Calculated properties

Calculations on sulvanite-type Cu3VSe4 with derived from AMSET without the carriers' screening of phonons (r2SCAN's bands fitted to HSE06's, with spin-orbit coupling), and from the phonons' Boltzmann equation (r2SCAN) yield a ZT at optimal n-type doping (T = 300 K, calculated κL) of 0.070.
Calculations on Cs2TlScF6 in P21/c with r²SCAN yield a net spin moment of 0.00 Bohr magnetons per atom.
Calculations on 3C-SiC in F-43m with PBE+D2 yield a theoretical smallest valence-to-conduction band gap at the same k-point of 4.560 eV. Experimentally, it has a smallest direct gap of 6.0 eV (3C, 298 K).
With r²SCAN, we obtain for ScAlSi in Cmcm a mass density of 3.23 g/cm³, an energy above the convex hull of competing phases of 10 meV per atom, an E_coh of 4.71 eV per atom and a DOS(EF) of 0.30 per eV per atom.
With GGA-PBEsol, we obtain for Ge4Ir6As4S9 in Cmc21, No. 36 a formation energy from the elements of -0.57 eV per atom.
Calculations on cubic ZnS (+3% biaxial strain in the (001) plane) with HSE yield a theoretical smallest valence-to-conduction band gap at the same k-point of 3.238 eV. As measured, unstrained ZnS (sphalerite, F-43m) has a band gap of 3.6 eV.
With r²SCAN, we obtain for simple cubic BaBiO3 a net spin moment of 0.00 Bohr magnetons per atom.
With GGA-PBE, we obtain for Zr4CuHg3 in I4/mmm, No. 139 a mean atomic volume of 20.5 Å^3/atom.
With anisotropic Eliashberg theory in PBEsol, we obtain for Sr6MgCd in P4/mmm, No. 123 a Tc (aniso. Eliashberg) of 0.0 K.
With r2SCAN+SOC, we obtain for tetragonal YC2 in I4/mmm a mean atomic volume of 13.9 Å^3/atom. Experimentally, it has a volume of 13.95 Å³/atom (diffraction).
With GGA-PBE, we obtain for KInS2 in R-3m a hole effective mass mh* harmonically averaged over directions of 0.723 m0.
Calculations on AcAsTe in P21/m, No. 11 with r2SCAN+D4 yield a net spin moment of 0.00 Bohr magnetons per atom.
With r2SCAN+rVV10, we obtain for Cs2NaVCl6 in Fm-3m, No. 225 a theoretical band gap of 0.85 eV. In the lab, Cs2NaVCl6 (Fm-3m) shows a band gap of 2.64 eV (optical absorption).
With GGA-PBEsol, we obtain for NaTl2Bi in P4/mmm, No. 123 a formation energy from the elements of -0.14 eV per atom.
Calculations on PbSnS2 in R-3m, No. 166 with PET-OMAD-S (machine-learned potential) yield an elastic stiffness c44 of 47.23 GPa, a Poisson's ratio (Hill) of 0.296, an isotropic aggregate VP of 3.675 km/s, a polycrystalline shear wave velocity of 1.980 km/s and a Debye temperature (elastic) of 226.1 K.
With r²SCAN, we obtain for Sb3AlP4 in P-4m2, No. 115 (on the lattice of In3AlP4) a DOS near EF (about ±0.2 eV) of 0.414 states/eV per atom.